Al$_{4}$AsPSb$_{2}$ in I$\bar{4}$2m, No. 121; HSE06; theoretical minimum direct band gap: 1.639 eV
PbSeTeZn, atomically thin sheet, bilayer, one layer rotated by 180°, Se directly above Te; v2-sregTM; theoretical minimum direct band gap: 1.232 eV
LuSc2AlN4 in R3m; PBEsol (remark: doubtful: the gap is so narrow that the bands may be crossed or inverted); theoretical minimum direct band gap: 1.210 eV
Sc2Cl2I3Br in P1; HSE06+D3(BJ); theoretical minimum direct band gap: 3.092 eV
Li$_{2}$O$_{6}$SeSi in R3, No. 146; HSE06; theoretical minimum direct band gap: 5.855 eV; hole effective mass (harmonic mean over directions): 2.947 m₀; VRH shear modulus G: 55.93 GPa; Young's modulus (Voigt–Reuss–Hill average): 142.6 GPa; elastic stiffness constant C$_{11}$: 371.4 GPa; elastic stiffness constant C$_{12}$: 119.3 GPa
As$_{4}$Cu$_{2}$Sr$_{3}$Zn$_{2}$ in P$\bar{3}$m1, No. 164; HSE06; theoretical minimum direct band gap: 0.565 eV
AgAlGeSe$_{4}$ in I$\bar{4}$, No. 82; HSE06; theoretical minimum direct band gap: 2.512 eV
Ca3Ti2O7 in Cmc21, -0.75% biaxial strain in the (001) plane; PBEsol; theoretical minimum direct band gap: 2.619 eV; vs lab value: unstrained Ca3Ti2O7 (Cmc21): band gap = 3.94 eV (single crystal, 300 K, optical absorption)
Br$_{3}$CsPb in I4/mcm, No. 140, biaxially strained by +1.6% in the (110) plane; HSE06; theoretical minimum direct band gap: 2.539 eV
MgCd5Se3Te3 in Pm; HSE06; theoretical minimum direct band gap: 1.318 eV
Cl$_{5}$H$_{2}$In in P1, No. 1; HSE06+D3(BJ); theoretical minimum direct band gap: 4.922 eV
BrCl$_{2}$HRb$_{4}$ in P2/m, No. 10, [100] axis strained uniaxially by +1%; rSCAN; theoretical minimum direct band gap: 3.998 eV